Computed values

With r2SCAN meta-GGA, we obtain for RaLa3Sc4O11(OH) (space group Pm, no. 6) a volume of 13.2 Å³/atom.
With r2SCAN meta-GGA, we obtain for Zn2Sn2Sb3N (space group C2, no. 5) a volume of 25.8 Å³/atom.
With r2SCAN meta-GGA, we obtain for Ba2Mn2S5 (space group C2/m, no. 12) a volume of 24.4 Å³/atom.
Calculations on t-hafnium oxide (+3% strain applied along the [001] axis) with DFT-LDA yield a volume of 10.8 Å³/atom. Experimentally, unstrained HfO2 (P21/c) has a volume of 11.53 Å³/atom (diffraction).
With r2SCAN+U+rVV10, we obtain for KMoCl6 (space group C2/c) a volume of 27.0 Å³/atom.
Calculations on CuRuTeO6 (space group C2/c, no. 15) with r2SCAN meta-GGA yield a volume of 11.2 Å³/atom.
Calculations on CsCd2MnBr8 (space group P-1, no. 2) with r2SCAN+U+rVV10 yield a volume of 31.8 Å³/atom.
With r2SCAN+rVV10, we obtain for Ga2HfCl4F2 (space group C2/m, no. 12) a volume of 22.9 Å³/atom.
Calculations on NaSr2AcTe2Se2 (space group P2/m, no. 10) (+2% strain applied along the [010] axis) with r2SCAN meta-GGA yield a volume of 34.2 Å³/atom.
Calculations on Ra2ZnN2 (space group I4/mmm) with r2SCAN meta-GGA yield a volume of 24.4 Å³/atom.
With DFT (PBEsol), we obtain for In2AsP (space group Cm) a volume of 26.8 Å³/atom.
With r2SCAN meta-GGA, we obtain for Sr6Rh5O15 (space group R32, no. 155) a volume of 13.6 Å³/atom.
Calculations on KVBr5Cl (space group Imm2, no. 44) with r2SCAN meta-GGA yield a volume of 32.2 Å³/atom.
Calculations on Cu2HgSnS3Te (space group Cm, no. 8) with DFT (PBEsol) yield a volume of 22.8 Å³/atom.
Calculations on TiTe2 (space group P63mc) (+3% biaxial strain in the (0001) plane) with DFT-LDA yield a volume of 26.2 Å³/atom. When unstrained TiTe2 (P-3m1) is measured, the volume is 26.76 Å³/atom (diffraction).
Calculations on TaZn2Al (space group P4/mmm) with r2SCAN meta-GGA yield a volume of 14.9 Å³/atom.